Simulation summary

TiPd9In2 [P4/mmm, No. 123] | r2SCAN meta-GGA | ΔE_f: -0.6 eV per atom
Na3Fe3Se6H2O22 [P1], close pair | r2SCAN meta-GGA (remark: doubtful: it includes the strain energy of another functional's geometry) | E_int of the pair (< 0 for attraction): 0.091 eV
Ba2PdH6 [Cmce, No. 64] | r2SCAN meta-GGA | energy above the ground-state hull: 0.0 meV/atom | crystal binding energy relative to isolated atoms: 3.04 eV per atom | volumetric mass density: 4.96 g cm⁻³
CaCu2O4 [Pmna, No. 53], electrons | HSE06+SOC | peak thermoelectric power factor per relaxation time at 300 K: 27 ×10¹⁰ W/(m K² s) | peak thermoelectric power factor per relaxation time at 600 K: 48 ×10¹⁰ W/(m K² s) | peak thermoelectric power factor per relaxation time at 900 K: 59 ×10¹⁰ W/(m K² s)
Sc3CSeF [P2_1/m, No. 11] | HSE06 hybrid DFT | theoretical energy band gap: 0.0 eV
TiGeTe6 [C2/m, No. 12], antimony on the tellurium site, 4i site, fractional coordinates 0.09, 0, 0.12, growth regime where this defect forms most readily | r2SCAN+rVV10 with HSE06 band edges (remark: further charges may be stable) | defect formation energy with E_F halfway between the VBM and CBM: 0.45 eV
K3PO3Se [P2_1/m, No. 11] | r2SCAN meta-GGA | volume per atom: 21 A^3/atom
Ga4SbAs3 [P-43m, No. 215], neodymium on the gallium site, in the growth environment that most promotes this defect | r2SCAN+rVV10 with HSE06 band edges | defect formation energy ΔH_D,q (q = +1, E_F = E_V): 2.96 eV | defect formation energy ΔH_D,q (q = 0, E_F = E_V): 2.33 eV | defect formation energy ΔH_D,q (q = -1, E_F = E_V): 4.15 eV
barium trimolybdate (BaMo3O10) [P2_1/c, No. 14], lanthanum on the barium site | r2SCAN with HSE06 band edges (remark: further charges may be stable) | ZPL energy for hole capture by the 0 charge state: 3.21 eV | Franck-Condon shift d_FC for capture of a hole by a center of charge 0: 0.80 eV | mean phonon energy ħω for hole capture at q = 0: 83 meV | classical barrier height E_b for nonradiative h⁺ capture at q = 0: 1.83 eV | luminescence peak if a centre of charge 0 captures a hole radiatively: 2.42 eV | full width at half maximum of the emission band at 300 K for hole capture at charge 0: 0.63 eV
SrAuO2 [Pmma] | r2SCAN meta-GGA | interband imaginary permittivity ε″ at 3 eV: 4.0 | interband imaginary permittivity ε″ at 5 eV: 3.0
Rb3Ca2BiO6 [C2/m, No. 12] | r2SCAN shifted to the HSE06 gap | threshold energy for direct absorption of 1 per micrometer: 3.39 eV | theoretical absorption edge offset above E_g: 0.18 eV | threshold energy for direct absorption of 10 per micrometer: 3.75 eV | optical absorption coefficient for vertical transitions at a wavelength of 589 nm: 0.00 per μm | theoretical maximum power conversion efficiency of a 0.5 μm thick solar cell from direct absorption: 1.7 %
gallium nitride (GaN), magnesium on the gallium site adjacent to scandium on the gallium site | HSE06 hybrid DFT | E_b for E_F at the VBM (energy cost of separating the pair): 0.02 eV | E_b for E_F at midgap (energy cost of separating the pair): 0.01 eV | E_b for E_F at the CBM (energy cost of separating the pair): 0.01 eV | E_b for neutral pair from neutral constituents (energy cost of separating the pair): 0.02 eV
alpha-lithium aluminum oxide [R-3m, No. 166] | a thermal average over PBEsol's bands (fitted to HSE06's) | m*_cond (electrons, HSE06 bands): 0.521 m_0
SrCaU2O8 [C2/m, No. 12] | HSE06 hybrid DFT | theoretical minimum direct band gap: 3.79 eV
ZnMn2GaO6 [P1] | r2SCAN+U | average Zn vibrational frequency ω_av: 177 cm-1 | average Mn vibrational frequency ω_av: 305 cm-1 | average Ga vibrational frequency ω_av: 229 cm-1 | average O vibrational frequency ω_av: 453 cm-1
CaOF [C2/m] | PBEsol+D3(BJ)-ATM | VRH shear modulus G: 44.92 GPa | Hill-averaged Young's modulus: 116.7 GPa | Voigt-Reuss-Hill Poisson ratio ν_VRH: 0.299 | v_L (polycrystal): 6.904 km s⁻¹ | aggregate shear-wave velocity V_S: 3.695 km s⁻¹
P21/m Bi2In4S9(100) on Pnma Na2S5(011) | r2SCAN+rVV10 | work per unit area to separate the interface into two free surfaces: 0.15 J m-2 | d_min (film–substrate): 2.83 Å | interface dipole: 0.47 eV
LaMg2GaSn [I4mm, No. 107] | r2SCAN meta-GGA | DOS at E_F with SOC: 0.59 per eV per atom
NbFeIrAl [F-43m, No. 216] | r2SCAN meta-GGA | ΔE_f: -0.5 eV per atom
cadmium tin arsenide (CdSnAs2) [I-42d, No. 122], temperature: 300, grain: 50, mass of: Sn, mass: 72.6 | Boltzmann equation in PET-MAD, on a structure that the potential relaxed and DFT didn't, with Sn's mass set to 72.6 | proportion of lattice thermal conductivity due to intermode tunnelling at 300 K (Boltzmann transport, ML interatomic potential, modified mass for one element): 1.47 % | relative contribution of four-phonon processes to the scattering of heat-carrying modes at 300 K, from the Boltzmann transport equation with a machine-learned potential and one element's atomic mass modified: 13.4 % | phonon mean free path at 50% cumulative lattice thermal conductivity at 300 K (BTE, machine-learning potential, one element's mass changed): 333.2 nm | lattice thermal conductivity along the a axis at 300 K from the Boltzmann transport equation using a machine learning interatomic potential, with the mass of one element altered: 8.90 W/(m K) | κ_L along b at 300 K (BTE, MLIP, one element's mass modified): 8.90 W/(m K) | κ_lat,c (300 K, BTE, ML potential, mass substitution on one element): 9.07 W/(m K)
MgScGaO4 [Imma], Li on Mg's site, in the growth that favours it most | r2SCAN with HSE06 band edges (remark: further charges may be stable) | defect formation energy ΔH_D,q (q = 0, E_F = E_V): 1.69 eV | defect formation energy ΔH_D,q (q = -1, E_F = E_V): 3.04 eV
Y3CuTe2 [C2/m, No. 12] | r2SCAN+rVV10 | g(E_F): 0.78 per eV per atom
LiZnInCl6 [P-31c, No. 163] | r2SCAN meta-GGA | energy above the ground-state hull: 31 meV/atom | crystal binding energy relative to isolated atoms: 2.98 eV per atom | volumetric mass density: 3.30 g cm⁻³
Bi2Se3 [Pccn] | r2SCAN meta-GGA (remark: doubtful) | m_e*: 0.27 m_0; vs experiment: Bi2Se3 (trigonal, R-3m): electron mass 0.15 m_e (density-of-states)
In(SeH)Se [Pc, No. 7] | r2SCAN+rVV10 | In 5s orbital occupancy per atom: 1.0 | normalized first moment of the occupied In 5s projected density of states about the VBM: -6.18 eV | In 5p orbital occupancy per atom: 1.6 | H 1s orbital occupancy per atom: 0.6 | normalized first moment of the occupied H 1s projected density of states about the VBM: -4.57 eV | Se 4p orbital occupancy per atom: 4.5
CoNb2S6 [P-1], at 600 K | r2SCAN+rVV10 | lattice thermal conductivity κ_L: 4.3 W/(m K) | isotope-pure lattice thermal conductivity (LTC): 4.4 W/(m K) | lattice thermal conductivity including grain-boundary scattering (100 nm grains): 3.6 W/(m K) | thermal diffusivity α (lattice only): 2.1 mm²/s | C_V per unit volume: 2.10 MJ/(m³ K) | heat-capacity-weighted phonon–phonon linewidth in per cent of frequency: 2.1
BaCuSF [P4/nmm] | vdW-DF3-opt2 | cell length a: 4.082 Å | c-axis length: 8.979 Å; vs experiment: a = 4.123, c = 9.033 Å
IrCu2 [C2/m] | PBEsol+SOC | DOS within ~0.2 eV of E_F: 1.026 states/eV per atom
Li4Y3ThS8 [R-3m, No. 166] | r2SCAN meta-GGA | closest Li–S contact distance: 2.70 Å | closest Y–S contact distance: 2.75 Å | closest Th–S contact distance: 2.79 Å
molybdenum tribromide (MoBr3) [P6_3/mcm, No. 193] | HSE06 hybrid DFT | size of the largest magnetic moment inside any molybdenum atomic sphere: 2.14 Bohr magnetons
PbSr3S4 [P4/mmm], on the lattice of BaSr3S4 | DFT-LDA | theoretical energy band gap: 1.3 eV
rubidium copper trifluoride (RbCuF3), (100) film, thickness ~12 Å, H replacing the outermost F atoms | DFT-LDA (remark: doubtful) | work function φ: 4.7 eV